compound, source, unit-cell volume [Å³]
"CHN2 (P21/c, 32 atoms per cell, 93 K, diffraction)", lab-measured, 332.4
"Mg2SnO4 (spinel, Fd-3m, 56 atoms per cell, slowly cooled)", lab-measured, 644.5
"LaSn3 (ordered Cu3Au type, Pm-3m, Z = 1)", lab-measured, 109.4
"SrSeO3 (P21/m, Z = 2, 295 K, diffraction)", lab-measured, 152.9